Simulation summary

[PET-MAD-S 1.6+D3(BJ) (machine-learned potential)] InAlCl6 [C2]: volume = 24.3 Å³ per atom
[r2SCAN] V4Cr3Ru2 [P-3m1, trigonal]: volume = 13.2 Å³ per atom
[vdW-DF2] Nb3C [Cmcm, orthorhombic]: volume = 15.4 Å³ per atom
[r2SCAN+U] CaMgNp2O8 [Cmmm, orthorhombic]: volume = 13.4 Å³ per atom
[r2SCAN+rVV10] (O2)Al2F8 [P-1, triclinic]: volume = 11.7 Å³ per atom
[r2SCAN] cesium lead tribromide [Cmcm, orthorhombic]: volume = 38.9 Å³ per atom [experiment: CsPbBr3 (Pnma): volume 39.66 Å³/atom (293 K, diffraction)]
[SevenNet-0+D3(BJ) (machine-learned potential)] AsOF [P21], started as P21: volume = 16.9 Å³ per atom
[r2SCAN] Sc3SbSe2 [P-3m1, trigonal]: volume = 22.0 Å³ per atom
[PET-OMAD-S (machine-learned potential)] ordered Ga0.4Al0.6As0.6Sb0.4 [Imm2, orthorhombic]: volume = 25.2 Å³ per atom
[r2SCAN+rVV10] PrTbH2Cl4 [P-6m2, hexagonal]: volume = 20.7 Å³ per atom
[r2SCAN] Ca2RhSn2 [C2/m, monoclinic]: volume = 25.5 Å³ per atom
[r2SCANh] Hg5Zn7S12 [C2, monoclinic]: volume = 21.9 Å³ per atom
[PBEsol] enargite Cu3AsS4: volume = 17.8 Å³ per atom [experiment: volume 18.27 Å³/atom (diffraction)]
[r2SCAN+rVV10] Pb31TcSe32 [I4/mmm]: volume = 28.7 Å³ per atom
[r2SCAN+rVV10] Ca2NiAu3Ga4 [P-4m2, tetragonal]: volume = 19.0 Å³ per atom
[SCAN] K2Ge2Br4ICl [Pm]: volume = 34.2 Å³ per atom